DFT results

[DFT (r2SCAN)] UAsSe (P4/nmm): average volume per atom = 23 A^3/atom [experimental value: volume 22.11 Å³/atom (diffraction)]
[r2SCAN with hybrid band edges] a-In0.8La0.2O1.5 in contact with 4H-SiC (remark: a learned potential made the glass): VBO (hole barrier) = 2.135 eV